Calculated properties

At the vdW-DF3-opt2 level, tetragonal Fe2B in I4/mcm shows a Fe spin moment of 1.77 μB. Experimentally, it has an ordered moment of 1.9 μB (tetragonal CuAl2-type, for Fe).